Calculated properties

When WPt5 (space group Cmmm, No. 65) is calculated with DFT-r2SCAN, the real part of the relative permittivity at 633 nm is 0.12 and the Im(ε) at 633 nm is 48. We ran r2SCANh on a neutral Se vacancy defect in Li5TaMo5Se8 (space group P1, No. 1) (selenium chemical potential at its upper limit) and found that its ΔEf is 3.53 eV. We ran r2SCAN+rVV10 on a SmSI (0001) [R-3m]/CuGaS2 (110) [I-42d] junction and found that its work of separation is 0.206 J m-2, its shortest nearest-neighbor distance across the interface is 3.59 Å and its interface dipole barrier is -0.184 eV. When BaSr2Y2Cu2PtO10 (space group Cm, No. 8) is calculated with r2SCAN+U, the NN Cu–O separation is 1.92 Å, the NN Pt–O separation is 1.99 Å, the NN Y–O separation is 2.22 Å, the NN Sr–O separation is 2.40 Å and the NN Ba–O separation is 2.47 Å. When the (10-10) surface of Li4BaBi2 (space group R-3m) (4.2 Å film) is calculated with DFT-r2SCAN (remark: doubtful: the cells may differ in a second way, such as a distortion that only some of them made, so their differences needn't come from the stated change), the surface energy σ is 0.62 J m-2. When hole carriers in SrLuCuS3 (space group Cmcm, No. 63) is calculated with r2SCAN with spin–orbit coupling, the maximum power factor divided by relaxation time at 300 K is 9.4 ×10¹⁰ W/(m K² s), the maximum power factor divided by relaxation time at 600 K is 25 ×10¹⁰ W/(m K² s) and the maximum power factor divided by relaxation time at 900 K is 36 ×10¹⁰ W/(m K² s). We ran DFT-r2SCAN on NaZnPuO5 (space group C2/c, No. 15) and found that its formation energy is -2.10 eV atom⁻¹. When the (10-10) surface of Nb2IrAl3 (space group P63/mmc) (4.5 Å film) is calculated with MS0, the work function is 3.76 eV. When La2Au7Al3 (space group P2/m, No. 10) is calculated with DFT-r2SCAN (remark: metallic, and in good metals electrons carry most of the heat), the Pugh's ratio B/G is 2.83, the longitudinal sound velocity vL is 3.74 km s⁻¹, the transverse wave speed cT is 1.84 km s⁻¹, the average sound velocity is 2.06 km s⁻¹, the Debye temperature is 225 K and the minimum phonon thermal conductivity is 0.56 W/m·K. When Hf substituting for Ti (site 2 of 3) in Ti4Pt3 (space group R-3) (1 in 16) is calculated with optB88-vdW, the electronic DOS in a window of about ±0.4 eV centered on the Fermi energy is 1.101 states/eV per atom. We ran r2SCAN with HSE06 band edges on an Al-on-Mg substitution in Ag2MgGeS4 (space group I-4, No. 82) (growth conditions giving the lowest defect formation energy) and found that its formation energy (charge +1, Fermi level at VBM) is -0.91 eV, its formation energy (charge -1, Fermi level at VBM) is 3.51 eV, its formation energy (charge -2, Fermi level at VBM) is 6.36 eV and its formation energy (charge -3, Fermi level at VBM) is 9.08 eV. We ran DFT-r2SCAN on Sc2Cu2Sn (space group P4/mbm, No. 127) and found that its imaginary dielectric function ε2 (interband only) at 0.5 eV is 28, its imaginary dielectric function ε2 (interband only) at 0.75 eV is 34, its imaginary dielectric function ε2 (interband only) at 1 eV is 40, its imaginary dielectric function ε2 (interband only) at 1.25 eV is 32, its imaginary dielectric function ε2 (interband only) at 1.5 eV is 16 and its imaginary dielectric function ε2 (interband only) at 2 eV is 20. We ran r2SCAN+rVV10 with HSE06 band edges on InGaP2 (112) [P-4m2] [zincblende (110)]/AgInS2 (110) [I-42d], fit 2 (remark: not checked against measurements) and found that its valence band offset Ev(film) − Ev(substrate) is 0.47 eV and its conduction band offset Ec(film) − Ec(substrate) is 0.80 eV. We ran DFT-r2SCAN on Zr6CrRu5 (space group Immm) and found that its principal EFG component Vzz at the Cr site is 0.64 ×10²¹ V/m², its electric field gradient asymmetry η at the chromium nucleus is 0.38, its absolute value of the nuclear quadrupole coupling constant of chromium is 2.31 MHz and its highest zero-field quadrupole resonance frequency of the Cr nuclei is 1.18 MHz. When Pd2AgCu2In (space group P-6m2) (at 12 GPa) is calculated with DFT-PBEsol, the electronic DOS in a window of about ±0.2 eV centered on the Fermi energy is 0.346 states/eV per atom. We ran DFT-r2SCAN on Ru5GaAl6 (space group Immm, No. 71) and found that its volume per atom is 13.5 A^3/atom. We ran rVV10 on cubic Nb3Sn and found that its volume per atom is 19.2 A^3/atom. In experiments on Nb3Sn (Pm-3n), the volume is 18.49 Å³/atom (diffraction). When a Zr-on-Sc substitution in Cu2ScGaO4 (space group P-3m1, No. 164) (growth conditions giving the lowest defect formation energy) is calculated with r2SCAN with HSE06 band edges, the formation energy with the Fermi level at midgap is 1.31 eV. When the (100) surface of Sc4Mg3Ni (space group P4/mmm) (ending in half a plane of Sc over Mg3Ni) is calculated with DFT-r2SCAN, the directionally averaged tensile surface stress is 0.6 N/m. We ran DFT-r2SCAN on Sr2Ca2Ga3 (space group C2/m, No. 12) and found that its resistivity–mean free path product along the worst axis is 48.8 ×10⁻¹⁶ Ω m². When NbGe2 (space group I4/mmm) is calculated with DFT-r2SCAN (remark: without LO-TO splitting), the highest-frequency Γ mode without LO–TO splitting is 215 cm-1. When PF3 (space group Ama2, No. 40) is calculated with HSE06+D3, the density is 2.002 g/cc, the mean nearest-neighbour distance is 1.576 Å and the mean distance d_avg of the 3 nearest atoms from the P site is 1.576 Å. We ran DFT-r2SCAN on a Sc-on-Si substitution in non-crystalline SiO2 (average over sites, Fermi level at the valence band maximum, relative to hcp Sc and Si) (remark: the same calculation in HSE06 failed its lab check; a learned potential made the glass) and found that its defect formation energy (q = 0) is 2.06 eV and its defect formation energy (q = -1) is 3.35 eV. When the (11-20) facet of VMo3Ga2C2 (space group P3m1, No. 156) (slab thickness = 4.5 Å) is calculated with DFT-r2SCAN, the surface energy σ is 2.39 J m-2. When Hg3Zn3Se5Te (space group P3m1) is calculated with DFT-r2SCAN, the volume per atom is 27.0 A^3/atom. We ran r2SCAN+rVV10 with HSE06 band edges on RuAs2 (010) [Pnnm]/ZnGeP2 (101) [I-42d] and found that its valence band offset Ev(film) − Ev(substrate) is -0.23 eV and its conduction band offset Ec(film) − Ec(substrate) is -1.10 eV. We ran r2SCAN+rVV10 on Ge3Te2Se (space group P3m1, No. 156) (absolute temperature 300 K) and found that its intragrain lattice thermal conductivity along a for a grain size of 100 nm is 2.1 W/m·K, its κL ∥ b (within one 100 nm grain) is 2.1 W/m·K and its single-grain lattice thermal conductivity κl (c axis, 100 nm grain) is 1.0 W/m·K. When the (001) surface of α-VO(SO4) (space group P4/n) (ending in O over 4 O, from the bulk band edges) is calculated with r2SCAN+U+rVV10, the conduction band minimum below the vacuum level is 5.30 eV. We ran r2SCAN+rVV10 with HSE06 band edges on a Mg-on-In substitution in ZB InAs (growth conditions giving the lowest defect formation energy) and found that its formation energy (charge 0, Fermi level at VBM) is 0.80 eV and its formation energy (charge -1, Fermi level at VBM) is 0.82 eV. When the (101) surface of Fe6GaSi (space group P4/mmm) (ending in half a plane of Fe over 2 Fe, 2 Fe and GaSi) is calculated with DFT-r2SCAN, the work function is 4.08 eV. We ran r2SCAN+rVV10 with HSE06 band edges on Cl on Se's site in trigonal Se (space group P3121) (in the growth that favours it most) and found that its formation energy with the Fermi level at midgap is 1.43 eV. We ran DFT-r2SCAN on Tl2Ti(IO3)6 (space group R-3, No. 148) and found that its NN I–O separation is 1.80 Å, its NN Ti–O separation is 1.95 Å and its NN Tl–O separation is 2.94 Å.